Calculated properties

Experiment gives Sr2NiMoO6 (I4/m) a standard entropy of 231.3 J/(mol K) (298.15 K, relaxation and adiabatic calorimetry) and a heat capacity of 202.3 J/(mol K) (298.15 K, adiabatic calorimetry). With harmonic phonons (r2SCAN+U, with PBEsol+U's Born charges), we obtain for Sr2NiMoO6 [I4/m] a r2SCAN+U top-to-bottom frequency ratio of the first phonon gap (1 if gapless) of 1.07, a r2SCAN+U ZPE of 59.9 meV atom⁻¹, a S_vib (298 K, r2SCAN+U) of 224 J/(mol K) and a C_V at 298 K (harmonic, r²SCAN+U) of 199 J/(mol K).

Calculations on BaCuO2 [P42/mmc] with r2SCAN+U, harmonic yield a r2SCAN+U top-to-bottom frequency ratio of the first phonon gap (1 if gapless) of 1, a r2SCAN+U ZPE of 46.3 meV atom⁻¹ and a S_vib (298 K, r2SCAN+U) of 104.0 J/(mol K).

With harmonic phonons (r2SCAN+U, with PBEsol+U's Born charges), we obtain for MnCr2O8 [Pnnm] a r2SCAN+U top-to-bottom frequency ratio of the first phonon gap (1 if gapless) of 1.47, a r2SCAN+U ZPE of 81.9 meV atom⁻¹, a S_vib (298 K, r2SCAN+U) of 192 J/(mol K) and a C_V at 298 K (harmonic, r²SCAN+U) of 190 J/(mol K).

Calculations on calcite-type VBO3 with harmonic phonons (r2SCAN+U, with PBEsol+U's Born charges) yield a r2SCAN+U top-to-bottom frequency ratio of the first phonon gap (1 if gapless) of 1.19, a r2SCAN+U ZPE of 103.6 meV atom⁻¹, a S_vib (298 K, r2SCAN+U) of 59.0 J/(mol K) and a C_V at 298 K (harmonic, r²SCAN+U) of 75.5 J/(mol K).

Calculations on BC9N2 [Cm] with r2SCAN+U+rVV10, harmonic yield a r2SCAN+U top-to-bottom frequency ratio of the first phonon gap (1 if gapless) of 1, a r2SCAN+U ZPE of 167.8 meV atom⁻¹ and a S_vib (298 K, r2SCAN+U) of 73 J/(mol K).

With harmonic phonons (r2SCAN+U, with PBEsol+U's Born charges), we obtain for α-Cu3V2O8 (element: O) a r2SCAN+U top-to-bottom frequency ratio of the first phonon gap (1 if gapless) of 1.07, a r2SCAN+U ZPE of 70.9 meV atom⁻¹, a S_vib (298 K, r2SCAN+U) of 263 J/(mol K), a C_V at 298 K (harmonic, r²SCAN+U) of 240 J/(mol K), an average vibrational frequency of O atoms (r2SCAN+U) of 447 cm-1 and an average O force constant from r2SCAN with a Hubbard U correction of 249 N/m.

Calculations on K6Li2MnW6O24·12H2O [R-3m] with harmonic phonons (r2SCAN+U+rVV10, with PBEsol+U's Born charges) yield a r2SCAN+U top-to-bottom frequency ratio of the first phonon gap (1 if gapless) of 1.06, a r2SCAN+U ZPE of 145.0 meV atom⁻¹, a S_vib (298 K, r2SCAN+U) of 1305 J/(mol K) and a C_V at 298 K (harmonic, r²SCAN+U) of 1178 J/(mol K).

Calculations on Ni2Si(P2O7)2 [C2/c] with harmonic phonons (r2SCAN+U, with PBEsol+U's Born charges) yield a r2SCAN+U top-to-bottom frequency ratio of the first phonon gap (1 if gapless) of 1.01, a r2SCAN+U ZPE of 99.3 meV atom⁻¹, a S_vib (298 K, r2SCAN+U) of 317 J/(mol K) and a C_V at 298 K (harmonic, r²SCAN+U) of 326 J/(mol K).

With harmonic phonons (r2SCAN+U, with PBEsol+U's Born charges), we obtain for Sr2MnHfO6 [I4/m] a r2SCAN+U top-to-bottom frequency ratio of the first phonon gap (1 if gapless) of 1.1, a r2SCAN+U ZPE of 60.6 meV atom⁻¹, a S_vib (298 K, r2SCAN+U) of 218 J/(mol K) and a C_V at 298 K (harmonic, r²SCAN+U) of 198 J/(mol K).

With r2SCAN+U, harmonic, we obtain for Ra2SrMoO6 [C2/m] (element: Sr) a r2SCAN+U top-to-bottom frequency ratio of the first phonon gap (1 if gapless) of 1.31, a r2SCAN+U ZPE of 49.9 meV atom⁻¹, a S_vib (298 K, r2SCAN+U) of 290 J/(mol K), an average vibrational frequency of Sr atoms (r2SCAN+U) of 168 cm-1 and an average Sr force constant from r2SCAN with a Hubbard U correction of 163 N/m.

Calculations on Y4Ni3ZrO14 [R-3m] with r2SCAN+U, harmonic yield a r2SCAN+U top-to-bottom frequency ratio of the first phonon gap (1 if gapless) of 1.02, a r2SCAN+U ZPE of 69.1 meV atom⁻¹ and a S_vib (298 K, r2SCAN+U) of 387 J/(mol K).

With harmonic phonons (r2SCAN+U, with PBEsol+U's Born charges), we obtain for CuVSbO6 [Pc] a r2SCAN+U top-to-bottom frequency ratio of the first phonon gap (1 if gapless) of 1, a r2SCAN+U ZPE of 71.2 meV atom⁻¹, a S_vib (298 K, r2SCAN+U) of 157.5 J/(mol K) and a C_V at 298 K (harmonic, r²SCAN+U) of 166.5 J/(mol K).

Calculations on CaNiO2 [Fd-3m] with harmonic phonons (r2SCAN+U, with PBEsol+U's Born charges) yield a r2SCAN+U top-to-bottom frequency ratio of the first phonon gap (1 if gapless) of 1, a r2SCAN+U ZPE of 58.4 meV atom⁻¹, a S_vib (298 K, r2SCAN+U) of 77.2 J/(mol K) and a C_V at 298 K (harmonic, r²SCAN+U) of 81.6 J/(mol K).

With r2SCAN+U, harmonic, we obtain for CuFeO3 [R-3] a r2SCAN+U top-to-bottom frequency ratio of the first phonon gap (1 if gapless) of 1.02, a r2SCAN+U ZPE of 66.4 meV atom⁻¹ and a S_vib (298 K, r2SCAN+U) of 85.0 J/(mol K).